compound & symmetry & case & method & remark & result & experiment \\
\hline
Ga2TeSe & P3m1 & sheet, 1 layer & PBE+D3(BJ) & - & energy of cleavage 0.3 J/m^2 & - \\
BaNiP & P63/mmc & - & r2SCAN+rVV10 & - & crystal density 5.79 g/cm3; E_compound − E_competing phases 156 meV per atom; cohesion energy 4.43 eV atom⁻¹; DOS at the Fermi level 0.73 per eV per atom & - \\
Zr2HIBr5 & No. 6 & - & r²SCAN & - & current spin polarization (I_maj − I_min)/(I_maj + I_min) 0.0 %; minimum plasma frequency over all directions 0.17 eV; highest plasma energy ħω_p calculated with r2SCAN 3.04 eV; ρλ 81.6 10⁻¹⁶ Ω m²; resistivity times electron mean free path along the axis where the product is smallest 27.4 10⁻¹⁶ Ω m²; RMS Fermi velocity vF,rms 5.15 10⁵ m/s & - \\
ScGaAlN3 & P3m1 & - & GGA-PBE & - & electron effective mass 0.48 m_e & - \\
Li2CaTeI2 & No. 160 & - & r2SCAN+rVV10 with independent particles and HSE06's gap, where absorption reaches 1 per μm & by direct transitions alone, 0.58 eV above the indirect gap & photon energy at α = 1 × 10⁴ cm⁻¹ 4.22 eV & - \\
L-antimony(III) oxyfluoride & No. 62 & - & rev-vdW-DF2 & - & crystal density 5.17 g/cm3 & - \\
rock-salt MgSe & Fm-3m & - & r²SCAN & - & directionally averaged hole effective mass (harmonic mean) 0.405 m_e & - \\
SrCaPb & F-43m & - & r²SCAN & - & atomic volume 40 Å³ per atom & SrCaPb (Pnma): volume = 35.84 Å³/atom (diffraction) \\
α-Ti & P63/mmc & - & GGA-PBEsol & - & lowest zone-center optical phonon frequency (negative if imaginary) 127.8 cm⁻¹; basal-plane ρe-ph at room temperature 52.70 micro-ohm cm; phonon-limited resistivity along the c axis at room temperature 50.58 micro-ohm cm; electron-phonon coupling constant λ 0.651; 300 K electron mean free path 2.528 nm & resistivity = 46.9 μΩ cm (hcp (α), single crystal, in the basal plane, 300 K), resistivity = 48 μΩ cm (single crystal, along c, 273 K), electron–phonon coupling constant = 0.38 (hcp) \\
YRh3C & No. 221 & - & r²SCAN & - & E_f -0.5 eV atom⁻¹ & - \\
LiCo2Ge & Fm-3m & compare: mixture & GGA-PBEsol & - & V0 (PBEsol) 10.54 Å³ per atom; E_f (PBEsol) -0.250 eV atom⁻¹ & volume = 11.41 Å³/atom (diffraction) \\
CaBeAl2Si & No. 107 & - & r²SCAN & - & lowest principal value of ρe-ph at room temperature from the r2SCAN functional 17.98 micro-ohm cm; r2SCAN electrical resistivity anisotropy ratio (max/min) 2.05; ρph(77 K) from Ziman's formula with r2SCAN 2.03 micro-ohm cm; phonon-limited (1/ρ)(dρ/dT) at room temperature 0.41 % per K; r2SCAN Drude scattering time τ at room temperature 16.2 fs; Drude plasma frequency calculated with r2SCAN 3.73 eV & - \\